First-principles data

Compound & Symmetry & Case & Theory & Result & measured \\
\hline
orthorhombic PbMnO(BO3) & Pnma, no. 62 & - & r2SCAN+U & phonon entropy at 50 K 15.4 J/(mol K); phonon entropy at 100 K 43.4 J/(mol K); phonon entropy at 200 K 95.9 J/(mol K); phonon entropy at 298 K 139.3 J/(mol K); phonon entropy at 600 K 235.9 J/(mol K); phonon entropy at 1000 K 318.5 J/(mol K) & - \\
Ba3Mg3In8 & Immm & - & DFT (r2SCAN) & energy above the ground-state hull 30 meV per atom; energy of cohesion 2.65 eV atom⁻¹; density of states at the Fermi energy 0.30 per eV per atom; unrenormalized Sommerfeld coefficient γ0 9.8 mJ/(mol K²); density 5.69 g cm⁻³ & - \\
monoclinic VNbCN & C2/m, no. 12 & at a pressure of 3 GPa & PBEsol+DMFT & linear specific heat coefficient γ 4.400 mJ/(mol K²) & - \\
orthorhombic Ca4AlSn3 & Pmm2, no. 25 & - & DFT (r2SCAN) & energy above the ground-state hull 23 meV per atom; energy of cohesion 3.37 eV atom⁻¹; density of states at the Fermi energy 0.25 per eV per atom; unrenormalized Sommerfeld coefficient γ0 4.64 mJ/(mol K²); density 3.77 g cm⁻³; formation energy per atom including spin-orbit coupling -0.659 eV atom⁻¹ & - \\
hexagonal AuSc3N2 & P6_3/mmc, no. 194 & - & DFT (r2SCAN) & energy above the ground-state hull 116 meV per atom; energy of cohesion 5.80 eV atom⁻¹; density of states at the Fermi energy 0.42 per eV per atom; unrenormalized Sommerfeld coefficient γ0 5.88 mJ/(mol K²); density 6.98 g cm⁻³; formation energy per atom including spin-orbit coupling -1.629 eV atom⁻¹ & - \\
tetragonal CoIrSi & P4/nmm, no. 129 & - & DFT (r2SCAN) & energy above the ground-state hull 115 meV per atom; energy of cohesion 5.88 eV atom⁻¹; density of states at the Fermi energy 0.63 per eV per atom; unrenormalized Sommerfeld coefficient γ0 4.47 mJ/(mol K²); density 12.48 g cm⁻³; formation energy per atom including spin-orbit coupling -0.358 eV atom⁻¹ & - \\
CrB-type YGe & - & - & ab initio molecular dynamics (r2SCAN, at a learned potential's melting point) & enthalpy of fusion from ab initio molecular dynamics 49.8 kJ/mol; relative volume change upon fusion 7.8 %; volume of the solid at the calculated melting point from ab initio molecular dynamics 25.01 Å^3/atom; density ρ in the molten state at the predicted melting temperature (ab initio MD) 4.98 g cm⁻³; average atomic diffusion coefficient in the melt at the calculated melting point (AIMD) 1.7 10⁻⁵ cm²/s; DFT-MD melt DOS(EF) at the computed melting point 0.57 per eV and atom & - \\
orthorhombic LaGe & Cmcm, no. 63 & - & DFT (r2SCAN) & V(300 K) 27.29 Å^3/atom; theoretical density at a temperature of 300 K 6.44 g cm⁻³; B_static 64 GPa; bulk modulus B at 0 K 63 GPa; bulk modulus B at 300 K 59 GPa; Cp(300 K) 50.4 J/(mol K) & volume 26.46 Å³/atom (diffraction) \\
Sc2NiB6 & Pbam & - & DFT (r2SCAN) & energy above the ground-state hull 0.0 meV per atom; energy of cohesion 6.25 eV atom⁻¹; density of states at the Fermi energy 0.33 per eV per atom; unrenormalized Sommerfeld coefficient γ0 7.02 mJ/(mol K²); density 4.30 g cm⁻³ & - \\
monoclinic Cs2PaUSe4 & P2/m, no. 10 & - & r2SCAN+rVV10 & energy above the ground-state hull 4 meV per atom; energy of cohesion 4.74 eV atom⁻¹; density of states at the Fermi energy 0.36 per eV per atom; unrenormalized Sommerfeld coefficient γ0 6.80 mJ/(mol K²); density 6.67 g cm⁻³; formation energy per atom including spin-orbit coupling -1.575 eV atom⁻¹ & - \\
TaNi9Ga2 & P4/mmm & - & DFT (r2SCAN) & energy above the ground-state hull 0.0 meV per atom; energy of cohesion 4.95 eV atom⁻¹; density of states at the Fermi energy 0.48 per eV per atom; unrenormalized Sommerfeld coefficient γ0 13.7 mJ/(mol K²); density 10.34 g cm⁻³; formation energy per atom including spin-orbit coupling -0.325 eV atom⁻¹ & - \\
tetragonal LaCo2Ge2 & I4/mmm, no. 139 & - & PBEsol+DMFT & linear specific heat coefficient γ 12.680 mJ/(mol K²) & - \\
delafossite CuScO2 & R-3m, no. 166 & - & r2SCAN, harmonic, at constant volume & lattice specific heat at 298 K in the harmonic approximation (r2SCAN) 78.0 J/(mol K) & - \\
hexagonal Zr6RhAl2 & P-62m, no. 189 & - & DFT (r2SCAN) & energy above the ground-state hull 1 meV per atom; energy of cohesion 5.66 eV atom⁻¹; density of states at the Fermi energy 1.12 per eV per atom; unrenormalized Sommerfeld coefficient γ0 23.76 mJ/(mol K²); density 6.27 g cm⁻³ & - \\
rhombohedral SrPd4CuSn2 & R-3m, no. 166 & - & DFT (r2SCAN) & energy above the ground-state hull 65 meV per atom; energy of cohesion 4.11 eV atom⁻¹; density of states at the Fermi energy 0.46 per eV per atom; unrenormalized Sommerfeld coefficient γ0 8.72 mJ/(mol K²); density 8.65 g cm⁻³; formation energy per atom including spin-orbit coupling -0.523 eV atom⁻¹ & - \\
Ba2Fe3O8 & P-1 & - & r2SCAN+U & heat capacity Cv at 50 K 51 J/(mol K); heat capacity Cv at 100 K 114 J/(mol K); heat capacity Cv at 200 K 207 J/(mol K); heat capacity Cv at 298 K 256 J/(mol K); heat capacity Cv at 600 K 303 J/(mol K); heat capacity Cv at 1000 K 316 J/(mol K) & - \\
ScIrSn & F-43m & - & DFT-PBEsol & lowest zone-center optical phonon frequency (negative if imaginary) 136.6 cm^-1; average linear thermal expansion coefficient at 300 K 8.637 10⁻⁶/K; mode-averaged Grüneisen parameter at T = 300 K 1.694; molar heat capacity at constant pressure and 300 K 75.03 J/(mol K); entropy at 298.15 K 115.77 J/(mol K) & - \\
trigonal Sr3Pd2Pt2Ga4 & P-3m1, no. 164 & - & DFT (r2SCAN) & energy above the ground-state hull 118 meV per atom; energy of cohesion 4.03 eV atom⁻¹; density of states at the Fermi energy 0.51 per eV per atom; unrenormalized Sommerfeld coefficient γ0 13.2 mJ/(mol K²); density 7.36 g cm⁻³; formation energy per atom including spin-orbit coupling -0.718 eV atom⁻¹ & - \\
MgCo2V2O8 & C2/m & - & r2SCAN+U & heat capacity Cv at 50 K 23 J/(mol K); heat capacity Cv at 100 K 88 J/(mol K); heat capacity Cv at 200 K 187 J/(mol K); heat capacity Cv at 298 K 239 J/(mol K); heat capacity Cv at 600 K 296 J/(mol K); heat capacity Cv at 1000 K 313 J/(mol K) & - \\
Y3AgIn5 & P-62m & - & DFT (r2SCAN) & energy above the ground-state hull 10 meV per atom; energy of cohesion 3.59 eV atom⁻¹; density of states at the Fermi energy 0.45 per eV per atom; unrenormalized Sommerfeld coefficient γ0 9.54 mJ/(mol K²); density 7.09 g cm⁻³ & - \\
hexagonal Fe6GaSi & P-6m2, no. 187 & - & PBEsol+DMFT & linear specific heat coefficient γ 193.92 mJ/(mol K²) & - \\
monoclinic YGe2 & Cm, no. 8 & - & DFT (r2SCAN) & energy above the ground-state hull 79 meV per atom; energy of cohesion 4.57 eV atom⁻¹; density of states at the Fermi energy 0.16 per eV per atom; unrenormalized Sommerfeld coefficient γ0 1.14 mJ/(mol K²); density 5.96 g cm⁻³ & - \\
tetragonal V4Mn5Fe & P4/mmm, no. 123 & - & DFT (r2SCAN) & energy above the ground-state hull 48 meV per atom; energy of cohesion 4.09 eV atom⁻¹; density of states at the Fermi energy 0.64 per eV per atom; unrenormalized Sommerfeld coefficient γ0 15.1 mJ/(mol K²); density 6.78 g cm⁻³ & - \\
cubic BaPdZn & P2_13, no. 198 & - & DFT (r2SCAN) & energy above the ground-state hull 32 meV per atom; energy of cohesion 3.05 eV atom⁻¹; density of states at the Fermi energy 0.68 per eV per atom; unrenormalized Sommerfeld coefficient γ0 4.77 mJ/(mol K²); density 6.31 g cm⁻³ & - \\